tetragonal IrRh₉Cr₂ (P4/mmm) by r²SCAN → bulk modulus B0 253 GPa
monoclinic ZrSc₄O (C2/c) by r²SCAN → bulk modulus B0 84 GPa
tetragonal Mg₄KAs₃ (P4/mmm) by GGA-PBEsol → bulk modulus B0 28 GPa
tetragonal BaGe₂As₂ (P4₂mc) by r²SCAN → bulk modulus B0 49 GPa
monoclinic SnZrScLa₂SiN (C2/m) by r²SCAN → bulk modulus B0 82 GPa
cubic AlTcHf₂ (Fm3̄m) by r²SCAN → bulk modulus B0 160 GPa
orthorhombic Pd₃Se (Cmcm) by r2SCAN+rVV10 → bulk modulus B0 124 GPa
SrSnV2O8 (P-3m1) by r²SCAN → bulk modulus B0 79 GPa
tetragonal SnZrY (P4/nmm) by GGA-PBEsol → bulk modulus B0 79 GPa
trigonal Sn₂HfSc₃C₂ (P3m1) by r²SCAN → bulk modulus B0 111 GPa
trigonal Hg₃SSe₂ (P31m) by PET-MAD-S 1.6 (machine-learned potential) → bulk modulus B0 49 GPa
monoclinic HfTaCr₂C₄ (P2/m) by GGA-PBEsol (remark: not the ground state) → bulk modulus B0 264 GPa
hexagonal Kr (P6₃/mmc) by HSE06+D3 → bulk modulus B0 2 GPa; vs experiment: Kr (solid, Fm-3m): bulk modulus 3.44 GPa
moncheite (PtTe₂) by PET-OMAD-S (machine-learned potential) → bulk modulus B0 63 GPa
tetragonal Zn₂Rh₄MnZr (P4/mmm) by r²SCAN → bulk modulus B0 187 GPa
Zr2Co2Sn (P4/mbm) by r²SCAN → bulk modulus B0 132 GPa
inverse spinel NiFe2O4 (Imma) by r²SCAN → bulk modulus B0 198 GPa; vs experiment: NiFe2O4 (Fd-3m): bulk modulus 198.2 GPa (single crystal, from measured single-crystal elastic constants)
V3GaB8 (P-6m2) by GGA-PBEsol → bulk modulus B0 224 GPa
BeZn3SeTe3 (Pmm2) by PET-OMat-S (machine-learned potential) → bulk modulus B0 48 GPa
tetragonal Bi₂Ca₂SrBaO (I4mm) by MACE-MPA-0+D3(BJ) (machine-learned potential) → bulk modulus B0 44 GPa
orthorhombic ZrNiLa₂S₅ (Cmc2₁) by r²SCAN → bulk modulus B0 87 GPa
tetragonal Sr₂OTe (P4/nmm) by r2SCAN+rVV10 → bulk modulus B0 50 GPa
hexagonal Ga₃Ti₇Hf₃Sb₃ (P6̄2m) by r2SCAN+rVV10 → bulk modulus B0 129 GPa
orthorhombic HfAgYS₄ (Imma) by r²SCAN → bulk modulus B0 68 GPa
triclinic Ga₁₁O₁₅N (P1) by r²SCAN → bulk modulus B0 198 GPa
monazite-type CaSeO4 (P21/c) by r²SCAN → bulk modulus B0 70 GPa
Hg2TaNbO6 (Ima2) by r²SCAN → bulk modulus B0 119 GPa
monoclinic In₅Cu₂Mg₄ (P2/m) by r²SCAN → bulk modulus B0 54 GPa
orthorhombic In₂Ba₃Te₂S₄ (Imm2) by r²SCAN → bulk modulus B0 32 GPa
tetragonal TaHf₂Si₂ (P4/mbm) by r²SCAN → bulk modulus B0 175 GPa
tetragonal Bi₄ZrHf (I422) by r2SCAN+rVV10 → bulk modulus B0 83 GPa
tetragonal Al₁₁Ca (I4₁/amd) by r²SCAN → bulk modulus B0 75 GPa